{"formula": "tetragonal PaPuO6", "sg": "I4/m", "xc": "DFT-HSE06", "theoretical E_gap [eV]": 2.61}
{"formula": "CdSiP2", "sg": "I-42d", "xc": "DFT-HSE06", "theoretical E_gap [eV]": 2.01, "experiment": "band gap = 2.2 eV"}
{"formula": "orthorhombic calcium thioaluminate", "sg": "Pnma", "xc": "DFT-HSE06", "theoretical E_gap [eV]": 3.89, "experiment": "CaAl2S4 (Fddd): band gap = 4.83 eV (single crystal, 13 K, optical absorption)"}
{"formula": "R-niobium pentoxide", "sg": "C2/m", "case": "+2.4% [001] uniaxial strain, lateral dimensions fixed", "xc": "vdW-DF3-opt1", "theoretical E_gap [eV]": 2.34, "experiment": "Nb2O5 (phase not stated): band gap = 3.4 eV (n-type)"}
{"formula": "TaNb3C4", "sg": "P21/m", "case": "at 3 GPa", "xc": "DFT-r2SCAN", "theoretical E_gap [eV]": 0.00}
{"formula": "Ti2ZnBr4", "sg": "C2/m", "xc": "r²SCAN+rVV10", "theoretical E_gap [eV]": 0.24}
{"formula": "orthorhombic Sc4Co3Pt", "sg": "Pmmm", "xc": "DFT-r2SCAN", "theoretical E_gap [eV]": 0.00}
{"formula": "Zr3Fe2Au", "sg": "P4/mmm", "case": "(101) surface, 5.9 Å film", "xc": "DFT-HSE06", "theoretical E_gap [eV]": 0.00}